compound & symmetry & experiment & theory & vibrational entropy (50 K) [J/(mol K)] & vibrational entropy (100 K) [J/(mol K)] & vibrational entropy (200 K) [J/(mol K)] & vibrational entropy (298 K) [J/(mol K)] & vibrational entropy (600 K) [J/(mol K)] & vibrational entropy (1000 K) [J/(mol K)] \\
\hline
ZnCr2O6 & C2/m & - & r²SCAN+U & 13.5 & 45.9 & 116.1 & 174.6 & 304.2 & 411.3 \\
B8 O1 & Cm & - & r²SCAN & 0.0 & 2.7 & 18.9 & 46.8 & 141.3 & 237.6 \\
Cu1 Mn1 Na1 Se2 & P3m1 & - & r²SCAN & 28.0 & 76.5 & 148.5 & 195.5 & 281.0 & 344.0 \\
Sb2F7 & P21/m & - & r²SCAN+rVV10 & 34.2 & 89.1 & 183.6 & 253.8 & 396.9 & 507.6 \\
stillwellite-type BaBPO5 & - & - & r²SCAN & 12.0 & 38.4 & 88.8 & 131.2 & 234.4 & 325.6 \\
Ba1 F1 Mn1 Sb1 & P4/nmm & - & r²SCAN+rVV10 & 19.2 & 55.6 & 111.6 & 148.8 & 216.8 & 267.2 \\
Al4 Ra1 S7 & Pmn2_1 & - & r²SCAN & 41 & 110 & 233 & 328 & 520 & 668 \\
Cu1 Li2 Sb1 & F-43m & - & r²SCAN & 13.6 & 41.6 & 88.8 & 123.2 & 189.2 & 239.6 \\
Mg1 Si1 Sr1 & Pnma & - & r²SCAN & 8.4 & 30.0 & 68.7 & 95.7 & 146.1 & 183.9 \\
Cl5 Cs1 Mn1 Tl2 & I4/mcm & - & r²SCAN+U+rVV10 & 101.7 & 209.7 & 345.6 & 431.1 & 585.0 & 699.3 \\
Al2 B2 O7 Sr1 & R-3c & - & r²SCAN & 18 & 56 & 132 & 198 & 352 & 487 \\
Li1 Na1 Nb2 Se4 & P-3m1 & - & r²SCAN & 16.0 & 67.2 & 165.6 & 236.8 & 370.4 & 471.2 \\
O2 Rb6 Se1 & P31m & - & r²SCAN+rVV10 & 84.6 & 187.2 & 321.3 & 406.8 & 560.7 & 674.1 \\
C10H8CdN6S2 & Cmce & - & r²SCAN+rVV10 & 57 & 146 & 284 & 392 & 653 & 910 \\
K4 O4 Pb1 & P-1 & - & r²SCAN & 36.0 & 103.5 & 213.3 & 289.8 & 437.4 & 549.9 \\
Fe1 Ni1 S4 & P2_1/c & - & r²SCAN & 3.0 & 22.2 & 76.8 & 123.6 & 219.0 & 293.4 \\
F3 O1 Rb1 V1 & Pbam & - & r²SCAN+U & 22.2 & 58.8 & 120.6 & 166.8 & 260.4 & 334.2 \\
Lu2 Mg1 S4 & Fd-3m & - & r²SCAN & 23.1 & 67.9 & 151.2 & 212.1 & 328.3 & 415.8 \\
LiBaB3S6 & Cc & - & r²SCAN & 42 & 102 & 204 & 282 & 444 & 576 \\
CoFeGe2O6 & C2/c & - & r²SCAN+U & 9 & 41 & 117 & 184 & 331 & 451 \\
Ge1 Ir1 Te1 & P2_1/c & - & r²SCAN & 7.8 & 30.6 & 70.8 & 98.1 & 148.8 & 186.6 \\
Ca1 Cu3 O12 Ti4 & Im-3 & standard entropy 368.4 J/(mol K) (polycrystal, 298.15 K, low-temperature adiabatic and relaxation calorimetry) & r²SCAN & 14 & 70 & 222 & 360 & 662 & 904 \\
orthorhombic perovskite PrInO3 & - & - & r²SCAN & 9.0 & 32.0 & 79.0 & 116.5 & 195.0 & 256.5 \\
Ca1 F6 Mn2 & P4_2/mnm & - & r²SCAN+U & 18.9 & 67.5 & 163.8 & 237.6 & 384.3 & 495.9 \\
As1 Co1 S1 & P2_13 & - & r²SCAN & 1.8 & 12.3 & 41.4 & 65.4 & 113.7 & 151.2 \\
N6 W5 & P6_3/mcm & - & r²SCAN & 7 & 37 & 111 & 179 & 337 & 468 \\
Ba3 Ge2 Mg1 & Ibam & - & r²SCAN & 52.8 & 123.6 & 216.0 & 273.6 & 376.8 & 453.0 \\
Ag1 As1 O4 & C2/c & - & r²SCAN & 13.2 & 37.2 & 83.4 & 122.4 & 208.8 & 280.8 \\
Ag1 Ni1 O6 Pd2 & C2/m & - & r²SCAN+U & 21 & 55 & 128 & 194 & 343 & 465 \\
Cs1 N3 O11 U1 & R-3c & - & r²SCAN & 82 & 174 & 310 & 406 & 614 & 795 \\
Ba1 Ga4 O8 Sr1 & Imm2 & - & r²SCAN & 31 & 97 & 220 & 319 & 529 & 699 \\
HfTiS4 & P2/m & - & r²SCAN+rVV10 & 17.4 & 51.0 & 118.2 & 169.2 & 267.6 & 343.2 \\